Simulation summary

QSGW with the vertex predicts that pyrite-type ZnS₂ (structure relaxed at the r²SCAN level) has a calculated energy gap of 2.93 eV. Experimentally, it has a band gap of 2.7 eV. r2SCAN+rVV10 gives PbHS [P21/c] an electron occupation of the 6s subshell per lead atom of 1.9, a VBM-referenced center of mass of the occupied Pb 6s partial DOS of -6.84 eV, an electron occupation of the 6p subshell per lead atom of 1.6, an electron occupation of the 1s subshell per hydrogen atom of 1.0, a VBM-referenced center of mass of the occupied H 1s partial DOS of -6.13 eV and an electron occupation of the 3p subshell per sulfur atom of 4.7. r2SCAN+rVV10 with HSE06 band edges gives a vacancy on the S sublattice (V_S) in BiInTeS₂ [No. 11] (2e (0.9, 0.25, 0.57), under optimal growth conditions for forming this defect) (remark: further charges may be stable) a ΔHf (EF = E_VBM + Eg/2) of 0.21 eV. BEEF-vdW predicts that Rb₂CaH₄ [No. 139] has a V/N of 22.2 Å^3/atom. In the lab, Rb2CaH4 (I4/mmm) shows a volume of 21.43 Å³/atom (diffraction). r2SCAN predicts that Sr2Zn3 [Cmcm] (remark: metallic, and in good metals electrons carry most of the heat) has a bulk/shear modulus ratio of 2.66, a longitudinal wave velocity of 3.22 km s⁻¹, a transverse wave speed cT of 1.61 km s⁻¹, a mean sound speed of 1.81 km s⁻¹, a Debye temperature θD of 178 K and a minimum lattice thermal conductivity of 0.39 W/(m·K). r2SCAN with HSE06 band edges predicts that a vacancy on the N sublattice (V_N) in InGaN₂ [No. 122] (remark: further charges may be stable) has a (+3/+2) CTL above the VBM of 0.22 eV, a (+3/+2) CTL below the CBM of 1.27 eV, a (+2/+1) CTL above the VBM of 0.31 eV, a (+2/+1) CTL below the CBM of 1.19 eV, a (+1/0) CTL above the VBM of 1.49 eV and a (+1/0) CTL below the CBM of 0.01 eV. r2SCAN+U gives AgMnF₆ [No. 139] a Vzz at the Ag nucleus of -27.6 ×10²¹ V/m², a silver electric field gradient (EFG) asymmetry parameter of 0.00, a Vzz at the Mn nucleus of -6.12 ×10²¹ V/m², a manganese electric field gradient (EFG) asymmetry parameter of 0.00, a Mn quadrupolar coupling constant CQ (absolute value) of 48.9 MHz and a highest Mn NQR frequency of 14.7 MHz. r2SCAN+rVV10 predicts that Sr₂HfS₄ [No. 55] has an average second-order on-site IFC of Sr atoms of 95 N/m, an average second-order on-site IFC of Hf atoms of 153 N/m and an average second-order on-site IFC of S atoms of 111 N/m. r2SCAN gives Ca₃YCo₈P₈ [No. 123] a Vzz at the Y nucleus of -2.36 ×10²¹ V/m² and an yttrium electric field gradient (EFG) asymmetry parameter of 0.00. r2SCAN gives K₂NiAs₂ [No. 63] a V/N of 27.5 Å^3/atom. As measured, K2NiAs2 (Cmcm) has a volume of 26.32 Å³/atom (diffraction). r2SCAN gives CaAl₂GeO₆ [No. 15] an E_above_hull of 84 meV atom⁻¹, an energy of cohesion of 5.89 eV atom⁻¹ and a mass density of 3.57 g/cc. r2SCAN predicts that YbIrSi [No. 62] has a magnetic moment per atom of 0.00 μB per atom. r2SCAN predicts that InGaHfF₆ [No. 5] has an E(VB) − E(VB−1) of 1.10 eV. r2SCAN predicts that Hf₈Zr₃ [No. 166] has a hyperbolic window width of 0.00 eV and a mean imaginary dielectric constant ε₂ due to interband transitions at wavelengths of 800 to 2500 nm of 25. HSE06 gives V8O [P42/mnm] a magnetic moment per atom of 0.11 μB per atom. r2SCAN+rVV10 gives CaY₂Te₄ [No. 10] an E(VB) − E(VB−1) of 0.00 eV. r2SCAN+U predicts that MnP4O12 [Pbcn] has a V/N of 13.3 Å^3/atom. r2SCAN predicts that Rh3Pd2 [R-3m] has a bulk modulus B0 of 237 GPa. r2SCAN+D3(BJ)-ATM predicts that the (110) facet of Sr₂ZnPAs [No. 36] (12.2 Å thick film) has a VBM depth below vacuum of 2.71 eV. r2SCAN+U+rVV10 predicts that RbFe₂Br₆ [No. 5] has a maximum local spin magnetic moment μ_spin within a sphere of 3.86 μ_B and a stabilization energy of the best altermagnetic state over the best competing magnetic state of -1.3 meV per magnetic atom. HSE06 predicts that a vacancy on the Zn sublattice (V_Zn) in AgZnPO₄ [No. 14] (remark: further charges may be stable) has a (−1/−2) CTL above the VBM of 1.57 eV and a (−1/−2) CTL below the CBM of 2.02 eV. r2SCAN+U predicts that SrMoSiO₅ [No. 15] has a Néel temperature of 87 K, a TMF of 396 K, a θCW of 373 K, an energy width of the spin-wave spectrum of 211 meV, a maximum magnon velocity of 9.0 km s⁻¹ and a lowest magnon propagation speed of 1.4 km s⁻¹. HSE06 predicts that the (110) facet of ScTi₄Ir₅ [No. 123] (4.2 Å thick film) has an E_vac − EF of 4.24 eV. HSE06 gives Sc₂IrO₆ [No. 136] a calculated smallest valence-to-conduction band separation at the same k-point of 1.58 eV.